At the r2SCAN meta-GGA level, Tl3NbTe4 in I-43m shows a calculated VBM–CBM gap of 1.6 eV. According to r²SCAN+rVV10, Cu2IBr in I-42d has a calculated VBM–CBM gap of 1.3 eV. According to r²SCAN+rVV10, cubic Ag3NbSe4 in P-43m, no. 215 has a calculated VBM–CBM gap of 1.6 eV. According to DFT-LDA, hexagonal MoVS2Se2 in P-6m2, no. 187 (+0.75% (0001) biaxial strain) has a calculated VBM–CBM gap of 0.0 eV. At the HSE06@PBE level, monoclinic SnSi2O6 in C2, no. 5 shows a calculated VBM–CBM gap of 5.1 eV. At the HSE06 hybrid DFT level, orthorhombic Mg2PtO4 in Imma, no. 74 shows a calculated VBM–CBM gap of 2.9 eV. According to r2SCAN meta-GGA, orthorhombic Li4Ge in Pnma, no. 62 has a calculated VBM–CBM gap of 0.0 eV. Measurements on unstrained BAs (zincblende, F-43m) find a band gap of 1.83 eV (single crystal, UV-Vis transmission). According to GW (G0W0@PBE), cubic boron arsenide in F-43m, no. 216 (-1.6% (111) biaxial strain) has a calculated VBM–CBM gap of 1.7 eV. According to G0W0 with spin-orbit coupling, monoclinic zinc tungstate in P2/c, no. 13 has a calculated VBM–CBM gap of 4.5 eV. At the GGA-PBEsol level, BaSiH2 in Pnma shows a calculated VBM–CBM gap of 0.0 eV. At the HSE06 hybrid DFT level, tetragonal KAlTe2 in I4/mcm, no. 140 shows a calculated VBM–CBM gap of 2.4 eV. At the r2SCAN meta-GGA level, tetragonal W3ReSi8 in P4/mmm, no. 123 shows a calculated VBM–CBM gap of 0.0 eV. According to WC, tetragonal AgAu2 in I4/mcm, no. 140 has a calculated VBM–CBM gap of 0.0 eV. At the HSE06@PBE level, KH in Fm-3m shows a calculated VBM–CBM gap of 4.5 eV. In the lab, ZnS (P63mc) shows a band gap of 3.85 eV (4H). According to r²SCANh, 4H-ZnS in P63mc has a calculated VBM–CBM gap of 3.4 eV. According to HSE06 hybrid DFT, hexagonal KTaSe2 in P-6m2, no. 187 has a calculated VBM–CBM gap of 1.1 eV. According to r²SCAN+rVV10, monoclinic Cs2RaCaI6 in P21/c, no. 14 has a calculated VBM–CBM gap of 4.6 eV. According to HSE06 hybrid DFT, trigonal ScLuO3 in P3m1, no. 156 has a calculated VBM–CBM gap of 5.3 eV. According to HSE06 hybrid DFT, orthorhombic SrB2C4 in Amm2, no. 38 has a calculated VBM–CBM gap of 0.2 eV. At the AM05 level, tetragonal Al4AsSb3 in P-4m2, no. 115 shows a calculated VBM–CBM gap of 0.9 eV. At the HSE06 hybrid DFT level, cubic lithium aluminum disulfide in F-43m, no. 216 shows a calculated VBM–CBM gap of 1.2 eV. At the r2SCAN meta-GGA level, orthorhombic plutonium tetrafluoride in Fmm2, no. 42 shows a calculated VBM–CBM gap of 1.7 eV. According to HSE06 hybrid DFT, tetragonal ZnSb2 in P42/ncm, no. 138 has a calculated VBM–CBM gap of 0.0 eV. At the HSE06 hybrid DFT level, rhombohedral In4Se3S in R3m, no. 160 shows a calculated VBM–CBM gap of 1.3 eV. At the HSE06 hybrid DFT level, kesterite Ag2CdSnSe4 shows a calculated VBM–CBM gap of 0.9 eV. According to LDA (VWN), orthorhombic RuCoNi2Si8 in Cmmm, no. 65 (+2.25% biaxial strain in (001), no Poisson relaxation) has a calculated VBM–CBM gap of 0.0 eV. According to HSE06 hybrid DFT, cubic magnesium iodide in Pa-3, no. 205 has a calculated VBM–CBM gap of 2.7 eV. At the r2SCAN meta-GGA level, Ti2NbB2 in P4/mbm shows a calculated VBM–CBM gap of 0.0 eV. At the GGA-PBE level, tetragonal Co3NiSi8 in I4/mmm, no. 139 (+0.75% (001) biaxial strain) shows a calculated VBM–CBM gap of 0.0 eV. According to HSE06 hybrid DFT, Tl2Ge2Te3 in R-3m has a calculated VBM–CBM gap of 0.0 eV. Experimentally, LiInO2 (I41/amd) has a band gap of 4.0 eV (tetragonal, powder, UV-vis diffuse reflectance). At the HSE06 hybrid DFT level, LiInO2 in I41/amd shows a calculated VBM–CBM gap of 3.4 eV. When AlP (F-43m) is measured, the band gap is 2.43 eV (zincblende, 300 K, indirect). According to r2SCAN meta-GGA, B3 aluminium phosphide has a calculated VBM–CBM gap of 1.9 eV.